First-principles data

[PET-OMAD-S (machine-learned potential)] Zn3CdSe4 in Cm: K0 = 58 GPa
[r2SCAN+rVV10] KYBe4N4 in I4/mcm: K0 = 96 GPa
[PBEsol] YScSb2 in P4/mmm: K0 = 67 GPa
[r2SCAN] ScCoSb in Pnma: K0 = 108 GPa
[PBEsol] In2AlAs2Sb in P3m1: K0 = 55 GPa
[PBEsol] Nb4CN2 in I4/mmm: K0 = 286 GPa
[PET-MAD-S 1.6 (machine-learned potential)] SrCdSi in P-6m2: K0 = 45 GPa
[r2SCAN] BaCo6Ni6B6 in R-3m: K0 = 192 GPa
[PBEsol] antifluorite K2O: K0 = 31 GPa
[r2SCAN] TiVNi in Cmcm: K0 = 161 GPa
[r2SCAN+rVV10] BaYCuSe3 in Cmcm: K0 = 53 GPa
[PET-OMAD-S (machine-learned potential)] LaYRu4Si4 in Cmmm: K0 = 138 GPa
[PBEsol] TaAs2 in I4/mmm: K0 = 159 GPa
[PBEsol] rock-salt ScN in Fm-3m: K0 = 213 GPa; vs experiment: bulk modulus = 221 GPa (powder, synchrotron XRD in a diamond anvil cell to 53.9 GPa)
[PBE] Zr6CoSb2 in P-62m: K0 = 117 GPa
[PBEsol] hexagonal La2O2S: K0 = 108 GPa
[r2SCAN] Ca3PtSi5 in P-62m: K0 = 79 GPa
[PBEsol] cubic BaF2 in Fm-3m: K0 = 62 GPa; vs experiment: bulk modulus = 58.4 GPa
[rigid-ion Morse (force field)] BaCaSn2O6 in P4/mmm: K0 = 156 GPa
[PBEsol] CsAu in Pm-3m: K0 = 15 GPa
[PET-OMAD-S (machine-learned potential)] hexagonal NiSb: K0 = 114 GPa
[PBEsol] C54 TiSi2: K0 = 153 GPa; vs experiment: bulk modulus = 148.9 GPa (single crystal, Hill average of Nakamura's measured elastic constants)
[PET-OMat-S (machine-learned potential)] HfNiGe in F-43m: K0 = 142 GPa
[PBEsol] hexagonal close-packed Os: K0 = 444 GPa; vs experiment: bulk modulus = 406 GPa (hcp, polycrystal, 298 K, isothermal, ultrasonic)
[PBEsol] wurtzite BN: K0 = 387 GPa; vs experiment: bulk modulus = 400 GPa (wurtzite, 300 K)
[EAM (force field)] TiMo3 in P4/mmm: K0 = 218 GPa
[PET-OMAD-S (machine-learned potential)] Si3GeO8 in Immm: K0 = 268 GPa
[r2SCAN] Na2BaSn in Fm-3m: K0 = 24 GPa
[r2SCAN+rVV10] CrSn2NbO6 in R3: K0 = 39 GPa
[PBEsol] rutile WO2 in P42/mnm: K0 = 314 GPa
[r2SCAN+rVV10] KAlTe2 in I4/mcm: K0 = 24 GPa
[vdW-DF] CuAgI2 in P-4m2: K0 = 26 GPa